## Si2O3Te (space group Ima2)
r²SCAN results
magnetic moment: 0.0 μB per atom

## 2H-lead(II) iodide
r2SCAN+rVV10 results
density: 6.03 g/cm³
energy above competing phases: -732 meV/atom
cohesive energy: 2.74 eV/atom
experimental value: density 6.2 g/cm³ (300 K), cohesive energy 1.97 eV per atom

## Sn3InCaSb3 (space group Pm-3m, cubic)
r2SCAN+rVV10, from the optical spectrum results
plasma energy of the free electrons: 5.89 eV

## CaCo4O5 (space group R-3m)
r2SCAN+U results
volume: 10 Å³ per atom

## Rh9Ti5 (space group P-1, triclinic)
r²SCAN results
magnetic moment: 0.0 μB per atom

## TcCrSr2O6 (space group Cmc21, orthorhombic)
r2SCAN+U results
formation energy: -2.6 eV per atom

## dicesium trisulfide (Cs2S3) (space group Cmc21, orthorhombic)
GGA-PBE results
density: 3.26 g/cm³
energy above competing phases: -16 meV/atom
cohesive energy: 2.96 eV/atom
experimental value: density 3.47 g/cm³

## RuReWTa (space group F-43m, cubic)
r²SCAN results
volume: 16 Å³ per atom

## Mo6Co7 (space group R-3m)
GGA-PBE results
density: 9.93 g/cm³
energy above competing phases: 11 meV/atom
cohesive energy: 5.65 eV/atom
states at Fermi level: 0.95 per eV per atom

## SnNi2Li (space group Fm-3m, cubic)
LDA results
density of states within about 0.2 eV of the Fermi level: 0.584 states/eV per atom
mean Fermi velocity: 5.530 10⁵ m/s

## YGaN2 (space group P-4m2)
LDA results
lowest optical phonon at the zone centre (negative if imaginary): 162.1 cm⁻¹

## GaZn2CuTe4 (space group I-42m, tetragonal)
GGA-PBEsol results
density: 5.88 g/cm³

## GaP with 20% GaAs, doped with 10^19.2 cm⁻³ Be, grown at 1000 °C with anion share 0 and 10^−1.5 bar of hydrogen, annealed at 375 °C
VASP (PBEsol with hybrid band edges) results
log10 of the holes per cm³: 19.10
log10 of the compensating charge per cm³: 18.18
log10 of the solubility per cm³: 19.62
supersaturation: -0.105 eV

## MnRuCl6 (space group R3)
r2SCAN+rVV10 results
remark: the magnetic order is undecided
magnetic moment: 0.4 μB per atom

## Mn5As2Se2 (space group Cccm, orthorhombic)
r²SCAN results
theoretical band gap: 1.3 eV

## TiP-type ZrAs (space group P63/mmc), -1% biaxial strain in the (0001) plane
r²SCAN results
density of states within about 0.2 eV of the Fermi level: 0.309 states/eV per atom
energy relative to the unstrained cell: 2.403 meV/atom
mean in-plane stress, positive in tension: -1.927 GPa

## Sr (space group Fm-3m)
GGA-PBEsol results
shear modulus (Hill average): 6.55 GPa
Young's modulus (Hill average): 16.74 GPa
elastic constant C11: 15.85 GPa
elastic constant C12: 10.91 GPa
elastic constant C44: 12.29 GPa
Poisson's ratio (Hill average): 0.278
experimental value: shear modulus 6.1 GPa (fcc), Young's modulus 15.7 GPa (fcc, 300 K, annealed), C11 17 GPa (from measured phonon spectra), C12 12.04 GPa (from measured phonon spectra), C44 9.9 GPa (from measured phonon spectra), Poisson's ratio 0.284

## EuSO4 (space group Pnma)
r²SCAN results
density: 5.36 g/cm³
energy above competing phases: -60 meV/atom
cohesive energy: 5.08 eV/atom
experimental value: density 5.409 g/cm³ (BaSO4 type, X-ray diffraction)

## YScN2 (space group P3m1)
LDA results
electron effective mass: 0.69 electron masses

## K2ZnSnSe4 (space group I-42m)
r²SCAN results
remark: without LO-TO splitting
highest zone-center phonon: 253 cm⁻¹

## 1T-germanium diiodide, 2D slab, 2-layer-thick film
rev-vdW-DF2 results
cleavage energy: 0.2 J/m²

## B20 manganese monosilicide
r²SCAN results
density of states within about 0.2 eV of the Fermi level: 0.423 states/eV per atom
spin polarisation near the Fermi level: 5.80 %
largest spin moment on one atom: 2.156 μB
experimental value: ordered moment 0.4 μB (B20, for Mn, approximate, low-temperature helical phase)

## BeNa2Se2 (space group Ibam, orthorhombic)
r2SCAN+rVV10 results
lowest optical vibration: 81 cm⁻¹
highest vibration at Γ, with the longitudinal shift: 506 cm⁻¹
total width of the hyperbolic ranges: 191 cm⁻¹

## ReTi (space group Pm-3m, cubic)
GGA-PBE results
density: 12.83 g/cm³
energy above competing phases: -103 meV/atom
cohesive energy: 6.94 eV/atom
states at Fermi level: 0.72 per eV per atom